Q: What does PET-MAD-S 1.6 (machine-learned potential) give for ZnAgP (space group F-43m) (remark: without LO-TO splitting)?
A: The top zone-centre optical mode is 176 cm-1.

Task: estimate the G₀W₀@r2SCAN result for CaRh2O4 (space group Pnma).
Answer: lowest direct r2SCAN+G0W0 bandgap 2.27 eV and ΔEg (direct minus fundamental, G0W0 from r²SCAN) 0.02 eV

In experiments on AlSb (F-43m), the volume is 28.86 Å³/atom (diffraction).
Q: What does PET-OMAD-S (machine-learned potential) give for AlSb?
A: The mean atomic volume is 29.2 Å³ per atom.

Q: What does r²SCAN give for the (131) surface plane of Ca2Si3 (space group Cmcm)?
A: The surface energy per unit area is 0.69 J/m2.